Measured properties

## TiB2 (C32, P6/mmm, 3 atoms per cell)
Measured results
unit cell volume: 26 Å³

## FeCuPt2 (P4/mmm, 4 atoms per cell, X-ray diffraction)
Measured results
unit cell volume: 54 Å³

## Ho2O3 (D5_3 (bixbyite type), Ia-3, Z = 16)
Measured results
unit cell volume: 1180 Å³

## SF6 (P-3m1, Z = 3, diffraction)
Measured results
unit cell volume: 268 Å³

## ThAu2 (P6/mmm, 3 atoms per cell, diffraction)
Measured results
unit cell volume: 67 Å³

## SrGe4O9 (P321, Z = 3, 293 K, diffraction)
Measured results
unit cell volume: 529 Å³

## ScCuO2 (R-3m, hexagonal axes, Z = 3, diffraction)
Measured results
unit cell volume: 153 Å³

## LaN (Fm-3m, 8 atoms per cell, diffraction)
Measured results
unit cell volume: 149 Å³

## P2H16C3N2O8 (C2/c, Z = 4, diffraction)
Measured results
unit cell volume: 1010 Å³

## AgAl11O17 (β-alumina, P63/mmc, Z = 2, single crystal, ion-exchanged from Na β-alumina with about 25% excess soda, X-ray diffraction)
Measured results
unit cell volume: 610 Å³

## CuCl2CuB2O4(H2O)4 (bandylite, P4/n, 22 atoms per cell, single crystal, Weissenberg X-ray diffraction)
Measured results
unit cell volume: 215 Å³

## YBa2Cu3O6 (tetragonal, P4/mmm, 12 atoms per cell, nominal formula)
Measured results
unit cell volume: 176 Å³

## C (graphite, P63/mmc, 4 atoms per cell, 300 K, pyrolytic graphite)
Measured results
unit cell volume: 35 Å³

## MoS2 (P63/mmc, 6 atoms per cell, diffraction)
Measured results
unit cell volume: 107 Å³

## Mg12Nd (β, body-centred tetragonal, I4/mmm, Z = 2, equilibrium precipitate in Mg-Nd alloy)
Measured results
unit cell volume: 629 Å³

## SeCl (P21/c, Z = 8, diffraction)
Measured results
unit cell volume: 476 Å³

## La2Ni2I (P-6m2, 5 atoms per cell, 296 K, X-ray diffraction)
Measured results
unit cell volume: 131 Å³

## Eu2SiN3 (Cmce, Z = 8, 200 K, diffraction)
Measured results
unit cell volume: 669 Å³

## PdF2 (rutile, P42/mnm, Z = 2)
Measured results
unit cell volume: 82 Å³

## BiTePd (P213, Z = 4)
Measured results
unit cell volume: 293 Å³

## Te (hexagonal A8, P3121, 3 atoms per cell, 293 K)
Measured results
unit cell volume: 102 Å³

## Ni11As8 (tetragonal, P41212, Z = 4)
Measured results
unit cell volume: 1020 Å³

## CuAlCr4S8 (F-43m, Z = 4, 300 K, synchrotron powder XRD)
Measured results
unit cell volume: 982 Å³

## TlTbTe2 (α-NaFeO2 type, R-3m, hexagonal axes, Z = 3)
Measured results
unit cell volume: 422 Å³